First-principles data

AgI4Li2Na (I-42m, No. 121) by DFT-r2SCAN -> lowest optical phonon at the zone centre (negative if imaginary) 35.29 cm⁻¹, mean electronic relative permittivity 3.191, long-wavelength refractive index (mean over directions) 1.786, birefringence (extraordinary less ordinary index) 0.025
MgCdSi2P4 (I-4) by the RPA on the volume (on r2SCAN's orbitals) -> volume by the RPA 20.88 Å³ per atom
AlCl6Tl3 (Cmc2_1, No. 36) by r2SCAN with spin–orbit coupling -> valence spin splitting 1 meV, conduction spin splitting 98 meV, conduction spin splitting coefficient α 0.53 eV Å
Au4Cu2Sr (I4/mmm, No. 139) by DFT-r2SCAN -> mean Bader charge (Sr) 1.44 e, mean Bader charge (Cu) 0.27 e, mean Bader charge (Au) -0.49 e
Ta3Al2C(100)/Rb2PtS2(001) interface by r2SCAN+rVV10 (remark: this method failed a lab check: work of separation) -> work of separation 1.30 J/m²
BaCaMnS3 (Cmcm, No. 63) by r2SCAN+rVV10 -> mean electron effective mass 0.63 electron masses
MoNi2Pt2 (C2/m, No. 12) by DFT-r2SCAN (remark: metallic, and in good metals electrons carry most of the heat) -> bulk over shear modulus 2.56, longitudinal sound speed 5.19 km/s, transverse sound speed 2.63 km/s, mean sound speed 2.95 km/s, Debye temperature 370 K, minimum lattice thermal conductivity 1.0 W/(m K)
CoPW (P-62m, No. 189) by DFT-r2SCAN -> volume 12.0 Å³ per atom
GeSe2Sn (C2/m, No. 12) by DFT-PBEsol -> volume 24.0 Å³ per atom
C6H9F6NdO9 (P-1) by r2SCAN+rVV10 (remark: 4f levels left out) -> energy above hull 231 meV/atom, density 2.53 g/cm³
AgBiW2O8 (C2/m) by r2SCAN shifted to the HSE06 gap -> refractive index at long wavelengths 2.26, electronic permittivity 5.11, refractive index at 589 nm 2.34, birefringence at long wavelengths 0.104, birefringence at 589 nm 0.124, Abbe number 22
FeO6SbTi (P4_2nm, No. 102), at 300 K by r2SCAN+U -> frequency below which heat is carried in 100 nm grains (50%) 111 cm-1, frequency below which heat is carried in 100 nm grains (90%) 283 cm-1
Se3SnSr2 (Immm, No. 71) by r2SCAN+rVV10 -> electron mass (along b) 0.066 m_e, electron mass (along a) 1.5 m_e, electron mass (along c) 6.4 m_e
FeGeO3 clinopyroxene (C2/c, No. 15), at 300 K by r2SCAN+U -> lattice thermal conductivity within one 100 nm grain (a) 4.3 W/(m K), lattice thermal conductivity within one 100 nm grain (b) 3.7 W/(m K), lattice thermal conductivity within one 100 nm grain (c) 5.9 W/(m K)
Br2CsI (R-3m, No. 166), (10-10) face, 11.1 Å film by DFT (LDA) -> surface ionization energy 6.01 eV
C15 LaPt2 (Fd-3m) by PBE+D3 -> volume 19.6 Å³ per atom [observed: volume = 19.58 Å³/atom (diffraction)]
Ge2Ni (Fm-3m, No. 225), (111) face, 13.1 Å film by GAM -> work function 4.24 eV
AgGaO8Se2 (C2/m, No. 12), at 300 K by DFT-r2SCAN -> lattice thermal conductivity within one 100 nm grain (a) 0.90 W/(m K), lattice thermal conductivity within one 100 nm grain (b) 2.0 W/(m K), lattice thermal conductivity within one 100 nm grain (c) 0.68 W/(m K)
CsCuGd2S3Te (Cmcm, No. 63) by r2SCAN+rVV10 -> net magnetic moment 0.00 μB per atom
RhSi(100)/MgF2(100) interface by r2SCAN+rVV10 -> shortest distance across 2.48 Å, interface dipole 0.0252 eV
BaGaPdZn2 (Imm2, No. 44) by DFT-r2SCAN -> colour CIELAB (L*) 82, colour CIELAB (a*) 3, colour CIELAB (b*) 6, colour CIELAB (C*) 6
IrxPd1−xGe (x = 0.75) (Pnma, No. 62), disordered solid solution by DFT-r2SCAN -> volume 15.7 Å³ per atom
O8Pb2Ti3 (C2/m, No. 12), interstitial Ti (Ti_i) by r2SCAN+rVV10 with HSE06 band edges (remark: further charges may be stable) -> transition level above valence band (+4/+3) 1.94 eV, transition level below conduction band (+4/+3) 0.88 eV
Cr2O11P3 (C2/c, No. 15), neutral O vacancy (V_O), site 8f at 0.09 0.15 0.21, O-rich by r2SCAN+U -> unrelaxed formation energy 4.12 eV, change of net moment 2 μB